Y
Atomic electron affinity: 30 kJ/mol

Zr
Atomic electron affinity: 42 kJ/mol